Computed values

CoUS3 (space group #62) by r2SCAN meta-GGA -> average atomic basin volume of cobalt from Bader analysis 10.3 Å3, average atomic basin volume of uranium from Bader analysis 18.0 Å3, average atomic basin volume of sulfur from Bader analysis 20.6 Å3
Cs2ZnOs(CN)6 (space group #225) by r2SCAN meta-GGA -> number of electrons in occupied 5p states per Cs atom 6.0, occupied Cs 5p band center relative to the valence band maximum -7.79 eV, number of electrons in occupied 3d states per Zn atom 9.9, occupied Zn 3d band center relative to the valence band maximum -4.52 eV, number of electrons in occupied 5d states per Os atom 6.7, occupied Os 5d band center relative to the valence band maximum -2.45 eV
Ba4AuIn3 (space group #123) by r2SCAN meta-GGA -> ΔEf -0.57 eV/atom
TaNb5Mo6 (space group #71) by r2SCAN meta-GGA -> stiffness coefficient c11 326 GPa, stiffness coefficient c12 148 GPa, stiffness coefficient c13 212 GPa, stiffness coefficient c22 395 GPa, stiffness coefficient c23 147 GPa, stiffness coefficient c33 326 GPa
Ba2Pt6InGe (space group C2/m) by r2SCAN meta-GGA -> main component Vzz of the EFG tensor at Ba 2.51 ×10²¹ V/m², Ba quadrupolar asymmetry parameter ηQ 0.43, magnitude of e²qQ/h at the Ba site 14.3 MHz, highest nuclear quadrupole resonance frequency of barium 7.37 MHz, main component Vzz of the EFG tensor at In -22.1 ×10²¹ V/m², In quadrupolar asymmetry parameter ηQ 0.16
CaMnHf2N4 (space group #63) by r2SCAN meta-GGA -> average atomic basin volume of calcium from Bader analysis 12.3 Å3, average atomic basin volume of manganese from Bader analysis 9.6 Å3, average atomic basin volume of hafnium from Bader analysis 10.8 Å3, average atomic basin volume of nitrogen from Bader analysis 14.3 Å3
PbRhF6 (space group #148), keeping the SnRhF6 lattice by BEEF-vdW -> density of electronic states g(E) within roughly 0.2 eV on either side of the Fermi level 0.799 states/eV per atom, spin polarisation in the vicinity of the Fermi level -77.15 %, maximum local spin moment 0.596 Bohr magnetons
YbAuIn2 (space group Cmcm) by r2SCAN meta-GGA -> cell volume per atom 23.2 Å³/atom [lab value: volume = 23.16 Å³/atom (diffraction)]
Cs2MnF6 (space group Fm-3m) by r2SCAN+U -> stiffness coefficient c11 28.1 GPa, stiffness coefficient c12 14.2 GPa, stiffness coefficient c44 7.4 GPa
Ba2FeReO6 (space group #139) by r2SCAN+U -> net magnetic moment μ 0.30 μB per atom [lab value: saturation moment per atom = 0.3 μB (high-field magnetization)]
RbCo2Se2 (space group #139) by HSE12s -> computed electronic band gap 0.00 eV
Rb2VCl4F (space group P4/mmm) by r2SCAN+U+rVV10 -> average on-site plus induced spin moment μs per V 2 Bohr magnetons
amorphous As35Te60Se5 by r2SCAN+rVV10 (remark: a learned potential made the glass; this method failed its lab check; its conductivities tend to be low) -> κAF(300 K) 0.132 W/mK, thermal diffusivity at room temperature 0.109 mm²/s
Hf3Co4Ge4 (space group Immm) by HSE06 hybrid DFT -> density of electronic states g(E) within roughly 0.4 eV on either side of the Fermi level 0.357 states/eV per atom
Ba2Ca2As2O (space group I4/mmm), at 600 K by r2SCAN+rVV10 -> median mean free path of heat-carrying phonons 18 nm, median vg of heat-carrying phonons 2.4 km/s, median τ of heat-carrying phonons 5.6 ps
MgHfN2 (space group I41/amd) by r2SCAN meta-GGA -> high-frequency edge of the phonon DOS 743 1/cm, frequency of the highest longitudinal optical (LO) mode at the Γ point 722 1/cm, phonon band center 367 1/cm, Debye temperature from the first moment of the phonon density of states 703 K, width of the largest phonon bandgap 0 1/cm, ZPVE 68.2 meV per atom
Ba3In4Bi4 (space group #71) by r2SCAN+rVV10 -> density of states at the Fermi energy 0.25 per eV per atom
tetragonal ZnSiAs2 (110) deposited on tetragonal ZnSnP2 (110) by r2SCAN+rVV10 -> separation work 1.89 J m-2, closest approach of atoms across the junction 2.27 Å, interface dipole Δ 0.03 eV
Zn3O(SO4)2 (zinc oxysulphate) (space group #11), C replacing O (CO), crystallographic site 2e at (0.63, 0.25, 0.26), synthesis conditions most favoring the defect by r2SCAN with HSE06 band edges -> formation energy for EF in the middle of the band gap 4.40 eV
Sr2Sn (space group Pnma) by r2SCAN meta-GGA -> main component Vzz of the EFG tensor at Sn 1.88 ×10²¹ V/m², Sn quadrupolar asymmetry parameter ηQ 0.41
CuNbO3 (space group #12) by r2SCAN meta-GGA -> average Cu Bader charge 0.69 e, average Nb Bader charge 2.86 e, average O Bader charge -1.18 e
zinc orthosilicate-II, at p = 3 GPa by r2SCAN+D3(BJ)-ATM -> cell volume per atom 11.0 Å³/atom [lab value: Zn2SiO4 (R-3) at ambient pressure: volume = 12.42 Å³/atom (diffraction)]
CsCuZrS3 (space group #63), structure relaxed at the r²SCAN level by DD-RSH-CAM with spin-orbit coupling -> computed electronic band gap 1.99 eV [lab value: band gap = 1.42 eV (diffuse reflectance)]
Sr2FeWO6 (SFWO) (space group #2) by r2SCAN+U -> main component Vzz of the EFG tensor at W -1.98 ×10²¹ V/m², W quadrupolar asymmetry parameter ηQ 0.49
Mg3Ti4Al (space group #123) by MACE-MPA-0 (machine-learned potential) (remark: doubtful: it relaxed to a cell whose proportions differ from the given one's by over 8%) -> ΔEf 0.13 eV/atom
Rh(SO4)F (space group #2), electrons by HSE06+SOC -> S (900 K, doping 1e+18 cm⁻³) -823 μV/K, S (900 K, doping 1e+19 cm⁻³) -624 μV/K, S (900 K, doping 1e+20 cm⁻³) -426 μV/K, S (900 K, doping 1e+21 cm⁻³) -228 μV/K
KNa2BiCl6 (space group #146) by r2SCAN+rVV10 -> occupied Cl 3p band center relative to the valence band maximum -1.33 eV
AgCoIrF6 (space group P-31c) by r2SCAN+U -> Ag phonon band center 87 1/cm, Co phonon band center 210 1/cm, Ir phonon band center 172 1/cm, F phonon band center 313 1/cm
Eu4OBr6 (space group #186), Br vacancy diffusion, ion charge: -1, path: the easiest by r2SCAN+rVV10 on a learned potential's paths -> diffusion energy barrier 0.51 eV
CrGa4 (space group #58), (121) face by r2SCAN meta-GGA -> surface formation energy 0.84 J m-2
C2H18N8O8P2 (space group #2), electrons by HSE06+SOC -> highest power factor normalised by the relaxation time at room temperature 4.0 ×10¹⁰ W/(m K² s), highest power factor normalised by the relaxation time at 600 K 10 ×10¹⁰ W/(m K² s), highest power factor normalised by the relaxation time at 900 K 14 ×10¹⁰ W/(m K² s)
a-Fe-Co-B-Al (23 at.% Co, 12 at.% B and 6 at.% Al, balance Fe) by r2SCAN meta-GGA (remark: a learned potential made the glass) -> density (d) 7.410 g/cm^3, average CN 12.33, mean bond distance 2.509 Å, formation energy per atom 0.015 eV/atom